When CsTc2As2 in I4/mmm is calculated with r2SCAN, the formation enthalpy is -0.4 eV per atom. When bcc K is calculated with PET-OMAD-S (machine-learned potential), the volume per atom is 71 Å³ per atom. In experiments on it, the volume is 71.77 Å³/atom (66 K, diffraction). When wurtzite ZnO in P63mc (at 2 GPa) is calculated with PBEsol, the bulk modulus is 156 GPa. In experiments on ZnO (hexagonal, P63mc) at ambient pressure, the bulk modulus is 143.5 GPa (single crystal, 293 K, Reuss value from single-crystal elastic constants). We ran PET-OMAD-S (machine-learned potential) on antifluorite Li2S in Fm-3m (+3% shear strain between [110] and [001]) (remark: without LO-TO splitting) and found that its top zone-centre optical mode is 385 cm^-1. When unstrained Li2S (Fm-3m) is measured, the highest zone-centre phonon is 373 cm⁻¹ (powder, Raman spectroscopy). When orthorhombic K₂NaLaAs₂ in #72 is calculated with r2SCAN, the ρ_calc is 3.11 g/cm^3, the ΔE vs. competing phases is 68 meV atom⁻¹ and the cohesive energy Ec is 2.96 eV per atom. When monoclinic Nb₂O₃I₄ in #11 (element: Nb) is calculated with PBEsol+U+V, the average Hubbard interaction ⟨U⟩ by the linear-response (LR) method is 4.03 eV, the mean extended Hubbard parameter V for metal–ligand pairs (linear response) is 0.74 eV and the fraction of d character at the top of the valence band in PBEsol+U+V is 8 %. We ran PBEsol, with the gap widened to HSE06's on KLiTe in P4/nmm (carriers: electrons) and found that its high-frequency dielectric constant with the band gap corrected to the HSE06 value is 4.1 and its ε_static (Eg widened to the HSE06 value) is 8.2. We ran r2SCAN on cubic Co₃IrN in #221 and found that its formation enthalpy is 0.2 eV per atom.